Computed values

At the PBEsol+DMFT level, AlB2-type chromium diboride (CrB2) (+1.5% shear deformation between [1-100] and [11-20]) shows a γ of 18.141 mJ/(mol K²). Measurements on CrB2 (P6/mmm) find a Sommerfeld coefficient of 12.99 mJ/(mol K²) (at a low temperature, from the heat capacity, on a single crystal).

According to r2SCAN meta-GGA, RhBa [No. 62] has an energy above hull (E_hull) of 0.0 meV/atom, a cohesive energy (E_coh) of 3.96 eV/atom, a D(EF) of 0.45 per eV per atom, a band-structure Sommerfeld coefficient γ_band of 2.12 mJ/(mol K²) and a D_calc of 6.63 g/cm3.

At the PBEsol+DMFT level, VSe2 [Pbca] (on the lattice of HfSe2) shows a γ of 40.56 mJ/(mol K²).

According to r2SCAN meta-GGA, In5Co2Y4 [No. 10] has an energy above hull (E_hull) of 70 meV/atom, a cohesive energy (E_coh) of 3.89 eV/atom, a D(EF) of 0.52 per eV per atom, a band-structure Sommerfeld coefficient γ_band of 13.5 mJ/(mol K²) and a D_calc of 6.71 g/cm3.